DFT results

When unstrained Cs2 I6 Pt1 (Fm-3m) is measured, the band gap is 1.3 eV (powder, experimental gap). Within optB88-vdW, Cs2 I6 Pt1 (Fm-3m) (ε_biax = -0.75% in the (111) plane) (remark: doubtful: the gap is so narrow that the bands may be crossed or inverted) is found to have a calculated VBM–CBM gap of 0.04 eV.

Ba1 Ge2 Ni1 Rh1 (I-4m2) was studied in r2SCAN meta-GGA, where its calculated VBM–CBM gap equals 0.00 eV.

Within HSE06 hybrid DFT, Ca1 Sc2 Te4 (Cmcm) is found to have a calculated VBM–CBM gap of 0.62 eV.

Ba2 Cd1 O6 Pu1 (P2_1/c) was studied in HSE06 hybrid DFT, where its calculated VBM–CBM gap equals 2.74 eV.